{"formula": "La_Ni substitutional defect at the interface between NiSi(100) and Si(111)", "case": "0.65 x 10^14 cm^-2", "xc": "r²SCAN", "remark": "another sort of site lies lower; the contact is strongly strained; an idealized interface; this method failed its lab check", "energy of segregation to the interface from within NiSi [eV]": -2.46}
{"formula": "strontium zinc oxide (SrZnO₂)", "sg": "Pnma", "xc": "HSE06", "calculated Eg (direct) [eV]": 3.85, "experimental value": "SrZnO2 (Pnma): band gap = 3.95 eV (nanostructure, optical absorption edge)"}
{"formula": "Cs4Zn3F10", "sg": "Cmce", "xc": "r²SCAN", "electron mass parallel to the c-axis [m₀]": 0.47, "me* along a [m₀]": 0.49, "electron effective mass me* along the b direction [m₀]": 0.49}
{"formula": "Pb₃Bi₄Te₆", "sg": "R3̄m", "xc": "r2SCAN+rVV10", "formation energy per atom [eV atom⁻¹]": -0.3}
{"formula": "Nb₄Mo", "sg": "I4/m", "xc": "r²SCAN", "shear modulus [GPa]": 34.8, "elastic modulus (E) [GPa]": 98.3, "Poisson's ratio σ": 0.41, "calculated density [g/cm^3]": 8.89, "bulk modulus (K) [GPa]": 190, "universal elastic anisotropy (AU)": 1.8}
{"formula": "Ga2BPAs2", "sg": "Imm2", "case": "+1% biaxial strain in the (001) plane", "xc": "GW (G0W0@r2SCAN)", "calculated bandgap energy [eV]": 1.0}
{"formula": "Sc₂MgCoC", "sg": "P4/mmm", "xc": "r²SCAN", "average QTAIM atomic volume of Sc [Å3]": 12.6, "average QTAIM atomic volume of Mg [Å3]": 11.2, "average QTAIM atomic volume of Co [Å3]": 23.1, "average QTAIM atomic volume of C [Å3]": 13.8}
{"formula": "Sr₂CaCr₃Ni₃P₆", "sg": "F222", "xc": "TM", "N(E) within ~0.4 eV of EF [states/eV per atom]": 0.654}
{"formula": "LiSr₂PO", "sg": "P4/mmm", "case": "in the LiSr₂AsO lattice", "xc": "HSE06", "calculated bandgap energy [eV]": 0.8}
{"formula": "MgF₂(100) with a cubic GaN(110) overlayer", "xc": "r2SCAN+rVV10", "separation work [J m-2]": 2.39, "minimum atom–atom distance between film and substrate [angstrom]": 1.94, "interfacial dipole [eV]": -0.88}
{"formula": "Sr₅In₄Sn", "sg": "P4/mmm", "xc": "r²SCAN", "calculated bandgap energy [eV]": 0.0}
{"formula": "SrGa₂GeSiO₈", "sg": "P2₁/c", "case": "start: r²SCAN", "xc": "G0W0@r2SCAN", "smallest direct quasiparticle gap from G0W0 on top of r2SCAN [eV]": 6.69, "minimum direct gap minus fundamental gap from G0W0 on top of r2SCAN [eV]": 0.00}
{"formula": "RbGeClF₂", "sg": "P2₁/m", "xc": "r2SCAN+rVV10 shifted to the HSE06 gap", "n(589 nm, E ⊥ ab)": 1.61, "RI at 589 nm (along b)": 1.69, "a-axis refractive index at 589 nm": 1.94}
{"formula": "La₂PdZrS₅", "sg": "Cmc2₁", "xc": "r²SCAN", "average volume per atom [Å³ per atom]": 22}
{"formula": "LaAu3Te3", "sg": "R-3", "xc": "r2SCAN+rVV10", "plasma frequency [eV]": 0.66, "root-mean-square Fermi velocity [×10⁵ m/s]": 4.64, "product of resistivity and mean free path [×10⁻¹⁶ Ω m²]": 615, "minimum unscreened plasma frequency [eV]": 0.20, "maximum plasma frequency [eV]": 0.79, "product of resistivity and electron mean free path along the most favourable axis [×10⁻¹⁶ Ω m²]": 437}
{"formula": "SrP₂S₆", "sg": "C2/c", "xc": "r2SCAN+rVV10", "remark": "elastically unstable", "second-order elastic constant C46 [GPa]": 2.7}
{"formula": "PdTe₄", "sg": "Pmna", "xc": "G0W0@r2SCAN", "G0W0 electron lifetime at 2 eV [fs]": 4.8, "inelastic mean free path (IMFP) of 2 eV electrons from G₀W₀ [nm]": 2.2, "inelastic mean free path (IMFP) of 5 eV electrons from G₀W₀ [nm]": 1.8, "quasihole lifetime at 2 eV from one-shot GW [fs]": 4.6, "hot-hole inelastic mean free path λh at 2 eV from one-shot GW [nm]": 1.8}
{"formula": "Zr₃Fe₂Cu", "sg": "P4/mmm", "xc": "r²SCAN", "calculated density [g/cm^3]": 7.38}
{"formula": "Cu₂GaAlS₄", "sg": "I4̄2m", "xc": "r2SCAN + SOC", "undoped Seebeck coefficient at 900 K [μV/K]": -479}
{"formula": "Mg4PdAg2In", "sg": "R-3m", "xc": "r²SCAN", "bulk modulus B0 [GPa]": 69}
{"formula": "Mg2SnSiN4", "sg": "I-4", "xc": "GGA-PBEsol", "bulk modulus B0 [GPa]": 152}
{"formula": "Zr₂Cu/diamond(110) interface", "xc": "r²SCAN", "interfacial energy σ [J m-2]": 2.68}
{"formula": "Al₃PAs₂", "sg": "I4̄m2", "case": "P = 3 GPa", "xc": "r²SCAN", "lowest optical phonon frequency at Γ (imaginary shown as negative) [1/cm]": 96.83, "mean phonon thermal conductivity κph at a temperature of 300 K [W m-1 K-1]": 61.44, "in-plane (⊥ c) lattice thermal conductivity at 300 K [W m-1 K-1]": 66.83, "directionally averaged lattice thermal conductivity at 300 K without isotope scattering [W m-1 K-1]": 61.44}
{"formula": "BaPdGe2", "sg": "Pmmn", "xc": "r²SCAN", "300 K resistivity of 8-nm-wide square nanowires from r2SCAN, corrected for spin-orbit interaction where applicable [μΩ-cm]": 32.6, "τ_Drude (300 K, r2SCAN, SOC-corrected where applicable) [fs]": 10.5, "ρph(77 K) from Ziman's formula (r2SCAN, with any SOC correction) [μΩ-cm]": 5.73, "plasma energy ħω_p (r2SCAN) [eV]": 3.95, "(1/ρ)(dρ/dT) of the phonon-limited resistivity at 300 K in r2SCAN with any SOC correction [% per K]": 0.349, "ρ_max/ρ_min over directions (r2SCAN, SOC-corrected where applicable)": 14.28}